Calculated properties

Compound & Symmetry & Case & experiment & Functional & Remark & Calculated band gap E$_{g}$ [eV] \\
\hline
FrIn$_{3}$Cl$_{8}$ & P$\bar{3}$m1 & - & - & DFT-HSE06 & - & 3.4 \\
Dy5(BO3)2F9 & C2/c & - & - & DFT-HSE06 & 4f levels left out & 8.0 \\
K$_{3}$AsS$_{4}$ (potassium thioarsenate) & I$\bar{4}$2m & - & - & DFT-HSE06 & - & 3.4 \\
CaLa$_{2}$CoBi & Imma & -0.5% biaxial strain in the (001) plane & - & DFT-PBEsol & - & 0.0 \\
Zn$_{5}$S$_{2}$SeTe$_{2}$ & R3m & +0.5% uniaxial strain along [1-100] & - & DFT-HSE06 & - & 1.3 \\
Mo$_{3}$SnS$_{7}$Te & P3m1 & - & - & r2SCAN+D3(BJ) & - & 0.0 \\
Mn$_{5}$Fe & P$\bar{6}$2m & - & - & HISS & - & 0.0 \\
C6H6CuIN2O & P21/c & - & - & DFT-HSE06 & - & 1.6 \\
BaCa$_{2}$MoO$_{6}$ & R$\bar{3}$ & - & - & DFT-HSE06 & - & 4.0 \\
Zr$_{2}$As$_{2}$TeSe & Imm2 & - & - & DFT-r2SCAN & - & 0.0 \\
CsSBr$_{2}$ & C2 & - & - & DFT-HSE06 & - & 2.9 \\
PdTeIBr & P-1 & - & - & DFT-HSE06 & - & 0.8 \\
C$_{9}$H$_{16}$O$_{5}$S & P2$_{1}$ & - & - & DFT-HSE06 & - & 6.2 \\
SrZnO$_{2}$ (strontium zinc oxide) & Pna2$_{1}$ & - & SrZnO2 (Pnma): band gap 3.95 eV (nanostructure, optical absorption edge) & DFT-HSE06 & - & 3.6 \\
YRu$_{2}$Ga$_{2}$C & P4/mmm & - & - & DFT (LDA) & - & 0.0 \\
Bi4Ge5BO17F & P1 & - & - & r2SCANh & - & 4.4 \\